DFT-r2SCAN gives the strontium zirconium oxide Sr2ZrO4 in Cmce, No. 64 a mass density of 5.08 g cm⁻³, a decomposition energy ΔEd (compound minus competing phases) of 18 meV atom⁻¹ and a cohesive energy (E_coh) of 6.35 eV/atom.
DFT-PBEsol gives GaAl2SbAs2 in I-4m2, No. 119 an average volume per atom of 25 Å³ per atom.
PBE+D3(BJ) gives normal spinel MgAl2O4 (-3% uniaxial strain along [001]) a conduction-band effective mass of 0.38 m0.
WC predicts that B3 AlP has an average volume per atom of 21 Å³ per atom.
PET-OMAD-S (machine-learned potential) predicts that In4SbAs3 in P-43m, No. 215 has a bulk modulus of 52 GPa.
PET-OMAD-S+D3(BJ) (machine-learned potential) predicts that a 2D form of BiSbSe3 in R3m, No. 160 (1 layer) has a cleaving energy of 0.7 J/m².
DFT-r2SCAN predicts that the Li-Ta-Pt compound LiTaPt2 in Cm, No. 8 has a mass density of 15.80 g cm⁻³, a cohesive energy (E_coh) of 5.81 eV/atom and a DOS(EF) of 0.47 per eV per atom.
r2SCAN+rVV10 predicts that LuOF in R-3m, No. 166 has a mass density of 8.69 g cm⁻³, a decomposition energy ΔEd (compound minus competing phases) of 125 meV atom⁻¹ and a cohesive energy (E_coh) of 6.85 eV/atom.
r2SCAN+rVV10 predicts that the strontium calcium magnesium silicide SrCa2MgSi2 in Pmc21, No. 26 has an average volume per atom of 26 Å³ per atom.
GFN1-xTB (tight binding) predicts that rock-salt CuBr has an average volume per atom of 20 Å³ per atom. When CuBr (F-43m) is measured, the volume is 23.09 Å³/atom (diffraction).
DFT-r2SCAN gives SrP2O6 in C2, No. 5 a mass density of 3.19 g cm⁻³ and a cohesive energy (E_coh) of 5.53 eV/atom. Experimentally, SrP2O6 (amorphous) has a density of 3.2 g/cm³.
PET-OMAD-S (machine-learned potential) gives Pb2SeS in P4/mmm an average volume per atom of 27 Å³ per atom.